First-principles data

Crystal  Space group  Case  measured  Theory  Remark  Theoretical band gap [eV]
tolovkite (IrSbS)  P213  -  -  HSE  -  2.2
Ir8Ni  I4/mmm  at 10 GPa  -  GGA-PBEsol  -  0.0
CaPtGeO6  P-31c  -  -  HSE  -  0.6
Ba2WO2N2  C2/m  -  -  HSE  -  3.7
Sr4BiTeSBr  I-4m2  -  -  r2SCAN+SOC  -  0.9
CoMn2VO6  R3  -  -  optB86b-vdW  doubtful  0.0
Cs3KAg2Sb2  Pm  -  -  LDA  -  1.0
(10-10) Y3PtPd2In3 surface  P-62m  film thickness 19.7 Å  -  r²SCAN  -  0.0
lithium thioantimonite (Li3SbS3)  Pna2_1  -  -  r²SCAN  -  2.7
(1 1 0) Rb2CdZn2O4 surface  C2/m  film thickness 6.5 Å  -  HSE  doubtful: the cells may differ in a second way, such as a distortion that only some of them made, so their differences needn't come from the stated change  3.1
bismuth(III) telluride (Bi2Te3)  P2_1/m  -  Bi2Te3 (Sb2Te3 type): band gap 0.13 eV (single crystal, 290 K, indirect, nearly intrinsic crystal, optical transmission)  r2SCAN+D4  -  1.1
Tl2Ag2HfTe4  C2/m  -  -  HSE  -  0.6
Mg2TaVO6  P21/m  -  -  HSE  -  2.9
Ag4HgCl8  P-1  -  -  HSE  -  0.7
MoWVSnS8  Cm  -  -  HSEsol  -  0.0
HfSnSSe3  P3m1  under 1.5 GPa pressure  -  r²SCAN  -  0.8
Ba2Al3GaO8  P3  -  -  GGA-PBEsol  -  3.7
TaGeNi12Ga2  I4/mmm  -3% (001) biaxial strain  -  GGA-PBEsol  -  0.0
Ba4Nb4O11  P4/mmm  -  -  HSE  -  0.0
BiRh2AsTe2  P21  -  -  HSE  -  0.5
L12 Fe3Ga  -  uniaxially strained by +2% along [110], zero transverse strain  -  OFR2  -  0.0
Na2H2P2O7·6H2O  C2/c  -  -  r2SCAN+rVV10  -  6.0
LaIr2Si2  I4/mmm  -  LaIr2Si2 (P4/nmm): band gap 0 eV (a metal, no gap)  r²SCAN  -  0.0
Y2CoSn3  Cm  -  -  r²SCAN  -  0.0
NbCoSi  F-43m  -  -  HSE  -  1.6
CaCu3(P2O7)2  P2_1/c  -  -  HSE  -  3.9
ordered Ge0.5Si0.5C  P-6m2  uniaxially strained by +1% along [11-20], zero transverse strain  -  LMBJ  -  2.1
zinc-blende cuprous iodide  -  -  band gap 2.95 eV (sphalerite, 298 K, direct)  HSE06+D3  -  2.7
LiHg2IO6  R-3  -  -  HSE  -  2.2
Gd2HgS4  I-42d  -  -  HSE  -  2.0
SnMoTe4  Cm  -  -  HSE  -  0.0
V2Ir3In  P4/mmm  -  -  HISS  -  0.0